Ce2Hf2O7 in Fd-3m by r2SCAN+U => absolute value of the spin moment μ_S at the Ce site (SOC included) 0.92 μ_B, net spin moment with SOC 1.98 μB per formula unit
La3NiAlS7 in P63 by DFT-r2SCAN => energy above the ground-state hull 0.0 meV/atom, atomisation energy per atom 5.35 eV per atom, density 4.42 g/cm3
Ama2 Sr2SnS4(100) on Pnma YAlO3(100) by r2SCAN+rVV10 => work per unit area to separate the interface into two free surfaces 0.785 J/m^2, shortest nearest-neighbour distance across the interface 2.42 angstrom, dipole-induced potential shift at the interface -0.625 eV
Tl2Mg(CO3)2 in R-3 by r2SCAN+rVV10 => average Bader charge of Tl 0.75 e, average Bader charge of Mg 1.79 e, average Bader charge of C 2.37 e, average Bader charge of O -1.34 e
C13H16AgClN2 in P-1 by r2SCAN+rVV10 => energy offset between the first and second valence bands 0.32 eV
IrPdCuGa in F-43m, (110) face, d_slab = 6.3 Å by BEEF-vdW => WF 5.16 eV
Ba2InPuO6 in I4/m by r2SCAN+U => number of 6d electrons per plutonium atom in filled states 1.7, mean energy of the filled plutonium 6d states measured from the valence band edge -2.94 eV, number of 5f electrons per plutonium atom in filled states 4.6, mean energy of the filled plutonium 5f states measured from the valence band edge -1.55 eV, number of 2p electrons per oxygen atom in filled states 4.9, mean energy of the filled oxygen 2p states measured from the valence band edge -1.96 eV
AlH3 in Fd-3m by DFT-r2SCAN => average Bader charge of Al 2.38 e, average Bader charge of H -0.79 e
CsRb2OsBr8 in P-1 by r2SCAN+rVV10 => distance between the nearest osmium and bromine atoms 2.47 angstrom, nearest-neighbour Br–Br distance 3.28 angstrom, distance between the nearest rubidium and bromine atoms 3.36 angstrom, distance between the nearest cesium and bromine atoms 3.57 angstrom
C8H2Cl2N2O2 in Pnma by r2SCAN+rVV10 => average volume of carbon atoms by Bader partitioning 9.0 Å^3, average volume of hydrogen atoms by Bader partitioning 1.5 Å^3, average volume of oxygen atoms by Bader partitioning 16.7 Å^3, average volume of nitrogen atoms by Bader partitioning 21.6 Å^3, average volume of chlorine atoms by Bader partitioning 27.9 Å^3
C17H17N3 in P-1 by r2SCAN+rVV10 => volume 9.0 Å³ per atom
TiTa3Mo2 in P4/mmm by DFT-r2SCAN => ε″ (interband, 3 eV) 18, ε″ (interband, 5 eV) 16
C4H10Cl2N10Zn in C2/c, under an applied pressure of 12 GPa by rVV10 => volume 8.2 Å³ per atom [experimental value: C4H10Cl2N10Zn (C2/c) at ambient pressure: volume 11.06 Å³/atom (120 K, diffraction)]
SrNi2TeO6 in R3 by r2SCAN+U => highest phonon frequency ω_max 705 cm⁻¹, maximum longitudinal phonon frequency at the Gamma point 703 cm⁻¹, average phonon frequency ⟨ω⟩ 350 cm⁻¹, Debye temperature θ_D from the average phonon frequency 672 K, maximum phonon gap 54 cm⁻¹, zero-point energy 65.1 meV/atom
Sc3Si5 in P-62m by DFT-r2SCAN => incompressibility 102 GPa
Yb2Cu4As3 in P-62m by DFT-r2SCAN => reflectivity at 450 nm 46 %, reflectivity at 550 nm 42 %, reflectivity at 633 nm 37 %, reflectivity at 650 nm 36 %
ZrCuP in P4/nmm by DFT-r2SCAN => color coordinate L* 75, a* coordinate in CIELAB color space 1, colour coordinate b* 3, chroma in the CIE L*a*b* colour space 3
KFeSe2 in C2/c by r2SCAN+rVV10 => average volume of potassium atoms by Bader partitioning 22.0 Å^3, average volume of iron atoms by Bader partitioning 12.8 Å^3, average volume of selenium atoms by Bader partitioning 36.7 Å^3
RbCuPuTe3 in Cmcm by r2SCAN+rVV10 => energy above the ground-state hull 0.0 meV/atom, atomisation energy per atom 3.70 eV per atom, density 6.54 g/cm3, spin-orbit-corrected formation energy per atom -1.007 eV per atom
Mn2Rh3Ge in P-3m1, under an applied pressure of 6 GPa by DFT-HSE06 => theoretical electronic band gap 0.00 eV
Cu4ZnIn in F-43m by DFT-r2SCAN => free-carrier plasma energy without interband screening 7.76 eV, lowest plasmon energy ħω_pl 12.00 eV, localized surface plasmon resonance quality factor −ε_1/ε_2 at 633 nm 0.83, α_s (opaque sample) 25 %, luminous transmittance of a 10 nm thick film 24 %, mean interband ε″ (800–2500 nm) 19
CeAu4Si2 in Cmmm by DFT-r2SCAN => PDOS(E_F) of cerium 5d orbitals per eV per atom of Ce 0.38, PDOS(E_F) of cerium 4f orbitals per eV per atom of Ce 0.56, PDOS(E_F) of gold 5d orbitals per eV per atom of Au 0.077, PDOS(E_F) of silicon 3p orbitals per eV per atom of Si 0.24
Na8Ga2O7 in P21/c, Na vacancy, site 4e at 0.16 0.5 0.48 by r2SCAN with HSE06 band edges (remark: further charges may be stable) => photoluminescence linewidth at room temperature for recombination of a conduction-band electron with the defect in charge state 0 0.65 eV
ThAl4C4 in I4/m by r2SCAN + SOC (remark: The undoped crystal's own electrons and holes change the coefficient by 10 μV/K or more up to 10¹⁹ per cm³ at 300 K, up to 10²⁰ at 600 K and up to 10²⁰ at 900 K, and the second set's often at heavier doping and lower temperature too. Those values, of which some even have their sign reversed, hang on the gap, and on giving electrons and holes the same relaxation time. r2SCAN usually makes a gap too narrow. HSE06 gives these bands a gap of 0.35 eV) => thermoelectric power of the undoped crystal at room temperature with density-of-states scattering -69 μV/K, thermoelectric power of the undoped crystal at 600 K with density-of-states scattering -120 μV/K, thermoelectric power of the undoped crystal at 900 K with density-of-states scattering -130 μV/K
Fe2Ni5Si in Pbam by r2SCAN + SOC => spin-only magnetisation 1.21 T
Sr3CaTe4 in Cmmm by r2SCAN and r2SCAN+rVV10 => highest polar LO phonon frequency 195 cm⁻¹
CdSnSbAs in Cc, conduction electrons by r2SCAN + SOC (remark: The undoped crystal's own electrons and holes change the coefficient by 10 μV/K or more up to 10¹⁸ per cm³ at 300 K, up to 10¹⁸ at 600 K and up to 10¹⁹ at 900 K, and the second set's often at heavier doping and lower temperature too. Those values hang on the gap, and on giving electrons and holes the same relaxation time. r2SCAN usually makes a gap too narrow. HSE06 gives these bands a gap of 0.09 eV) => S (900 K, doping 1e+18 cm⁻³) -67 μV/K, S (900 K, doping 1e+19 cm⁻³) -110 μV/K, S (900 K, doping 1e+20 cm⁻³) -146 μV/K
Y2TaO5 in Immm by DFT-r2SCAN => density 6.74 g/cm3, energy relative to competing phases 195 meV/atom, atomisation energy per atom 7.20 eV per atom, DOS at E_F 0.24 per eV per atom
LaCrWO6 in P-31c by r2SCAN+U => magnitude of e²qQ/h at the O site 1.15 MHz, highest pure quadrupole resonance frequency of oxygen 0.315 MHz
Cs2VCl4F2 in C2/m by DFT-HSE06 => theoretical smallest direct gap 3.11 eV
Zr5Hg2In in I4/mmm by DFT-r2SCAN => volume 21.8 Å³ per atom
Eu3CmV4O16 in C222 by DFT-r2SCAN => electron effective mass m* 47.00 m_0